formula & symmetry & method & remark & E_form [eV per atom] & measured \\
\hline
B1-MoN & - & RPA@r2SCAN & - & -0.05 & MoN (phase not stated): formation enthalpy -17 kcal/mol \\
Al2CuCoIr2 & P4mm, tetragonal & GGA-PBEsol & - & -0.46 & - \\
C18H16Cl2N4O2Te2 & P-1, triclinic & rVV10 & - & -0.16 & - \\
GaAl3P3As & Pm & MACE-MPA-0 (machine-learned potential) & - & -0.54 & - \\
VInCs2I6 & C2/m, monoclinic & r2SCAN+U+rVV10 & - & -1.05 & - \\
Nb2BiInO8 & I-4, tetragonal & GAM & - & -1.88 & - \\
C9H14Br5Cu2N & P-1, triclinic & r2SCAN+rVV10 & - & -0.18 & - \\
TcSr2O4 & I4/mmm, tetragonal & r²SCAN & - & -2.62 & - \\
TaPtS2Se2 & Pm & DFT-LDA & doubtful: it includes the strain energy of another functional's geometry & -0.64 & - \\
GaPt3Sc4 & R-3m, rhombohedral & r²SCAN & - & -1.15 & - \\
Al3AgAs2Se2 & P-4m2, tetragonal & r²SCAN & - & -0.67 & - \\
β-Na2S2 & P63/mmc, hexagonal & BEEF-vdW, with its ensemble's spread & - & -0.90 & formation enthalpy -398 kJ/mol (powder, 298.15 K, experimental value quoted from the National Bureau of Standards tables) \\